| formula | symmetry | method | result | measured |
|---|---|---|---|---|
| YIrSn | P-62m | DFT (r2SCAN) | mean Bader charge (Y) 1.71 e; mean Bader charge (Ir) -1.80 e; mean Bader charge (Sn) 0.08 e | - |
| RhSb | P63/mmc | hybrid DFT (HSE06) | volume 18.8 Å³ per atom | RhSb (Pnma): volume 18.23 Å³/atom (diffraction) |
| CaCoGe | P4/nmm | HSE12s | lowest optical phonon at the zone centre (negative if imaginary) 150.6 cm⁻¹ | - |
| Ag₇Zr₆F₃₁ | R-3 | DFT (r2SCAN) | volume 12.5 Å³ per atom | volume 12.61 Å³/atom (diffraction) |